{"formula": "rock-salt chromium mononitride", "case": "on the r2SCAN structure", "measured": "ordered moment = 2.4 μB (for Cr, in the orthorhombic phase below the Néel point, by neutron diffraction)", "xc": "PBEsol with its own U and V", "spin moment of Cr [μB]": 2.55}
{"formula": "A15 GaCr3", "xc": "vdW-DF-cx", "spin moment of Cr [μB]": 0.00}
{"formula": "dichromium nitride (Cr2N)", "sg": "P-31m", "xc": "B3LYP", "spin moment of Cr [μB]": 2.48}
{"formula": "Cr3Si", "sg": "Pm-3n", "xc": "PBE0", "spin moment of Cr [μB]": 3.26}
{"formula": "HgCr2S4", "sg": "Fd-3m", "measured": "ordered moment = 2.71 μB (for Cr, 4.2 K)", "xc": "DFT (r2SCAN)", "spin moment of Cr [μB]": 2.79}
{"formula": "zircon-type yttrium chromate(V)", "xc": "BEEF-vdW", "spin moment of Cr [μB]": 0.78}
{"formula": "chromium(III) oxychloride (CrOCl)", "sg": "Pmmn", "xc": "LAK", "spin moment of Cr [μB]": 2.48}
{"formula": "CrBr3", "sg": "R-3", "measured": "ordered moment = 2.74 μB (rhombohedral layered, for Cr, 6 K, neutron powder diffraction)", "xc": "PBE+D3", "remark": "D3 may have made this false", "spin moment of Cr [μB]": 2.77}